DFT results

Calculations on Tb₃In₅S₁₂ (P2₁/m) with r²SCAN yield a shear modulus of elasticity of 27.0 GPa, a Young's modulus E of 71.2 GPa, a transverse contraction ratio of 0.32, a volumetric mass density of 5.26 g/cc, a bulk modulus −V(∂P/∂V) of 62.8 GPa and a universal elastic anisotropy index of 0.98. As measured, it has a density of 5.26 g/cm³ (monoclinic, X-ray density).

Calculations on Hg₃ZrSe₂Br₆ (P3̄m1) with r²SCAN+rVV10 yield an average volume per atom of 32 Å3/atom. Experimentally, Hg3ZrSe2Br6 (P21/c) has a volume of 29.88 Å³/atom (diffraction).

With r²SCAN, we obtain for CaIrGaSn (Cmc21) a Drude plasma frequency of 4.44 eV, an RMS Fermi velocity of 6.25 ×10⁵ m/s, a product of resistivity and mean free path of 16.1 ×10⁻¹⁶ Ω m², a minimum plasma energy ħω_p of 3.32 eV, a largest principal plasma frequency of 5.18 eV and a best-axis ρλ of 12.0 ×10⁻¹⁶ Ω m².

Calculations on C₆H₆ClO₂PSn (P1̄) with r²SCAN+rVV10 yield a tin 5s occupation number per atom of 1.7, an occupied Sn 5s band center relative to the valence band maximum of -3.29 eV, a tin 5p occupation number per atom of 1.1, an occupied Sn 5p band center relative to the valence band maximum of -2.53 eV, a hydrogen 1s occupation number per atom of 0.8 and an occupied H 1s band center relative to the valence band maximum of -5.26 eV.

With r²SCAN, we obtain for a random substitutional alloy of MgWₓMo₁₋ₓO₄ (x = 0.9) (P2/c) an average W–O nearest-neighbor distance of 1.94 Å and an average Mo–O nearest-neighbor distance of 1.95 Å.

With r²SCAN, we obtain for Mo₂AlC (R3m) a molybdenum 4d occupation number per atom of 5.2, a mean energy of the filled molybdenum 4d states measured from the Fermi level of -3.52 eV, an aluminum 3p occupation number per atom of 2.1, a mean energy of the filled aluminum 3p states measured from the Fermi level of -3.82 eV, a carbon 2p occupation number per atom of 3.0 and a mean energy of the filled carbon 2p states measured from the Fermi level of -5.79 eV.

Calculations on a ZrSiSe (001)/BaMg₂P₂ (0001) stack with r²SCAN+rVV10 (remark: this method failed a lab check: work of separation) yield an ideal work of separation of 0.61 J/m^2.

Calculations on holes in Cu3PS4 (Pmn21) with HSE06 with spin–orbit coupling yield a maximum S²σ/τ at room temperature of 9.5 ×10¹⁰ W/(m K² s), a maximum S²σ/τ at 600 K of 31 ×10¹⁰ W/(m K² s) and a maximum S²σ/τ at 900 K of 50 ×10¹⁰ W/(m K² s).